Simulation summary

We ran HSE06@PBE on Na3NbO8 (I-42m) and found that its computed VBM–CBM gap is 5.07 eV.

When Zr4P3Te2 (R-3m) is calculated with r2SCAN+rVV10, the ΔHf is -1.39 eV/atom.

We ran PET-MAD-S 1.6 (machine-learned potential) on stishovite (silicon(IV) oxide) (under 7.5 GPa pressure) and found that its orientation-averaged phonon thermal conductivity at 300 K is 93.76 W/mK, its phonon thermal conductivity perpendicular to the c-axis at 300 K is 76.52 W/mK, its lattice thermal conductivity in the c direction at 300 K is 128.2 W/mK and its isotropic average of the lattice thermal conductivity tensor at 300 K in the absence of isotopic disorder is 96.05 W/mK. In the lab, SiO2 (P42/mnm) at ambient pressure shows a thermal conductivity of 80 W/(m K) (single crystal, 295 K, time-domain thermoreflectance).

When rocksalt hafnium(IV) carbide (Fm-3m) is calculated with r2SCAN, the shear modulus G is 195 GPa and the Young modulus is 463 GPa. As measured, it has a shear modulus of 179 GPa (ceramic, 298 K, self-bonded sintered compact) and a Young's modulus of 400 GPa (293 K).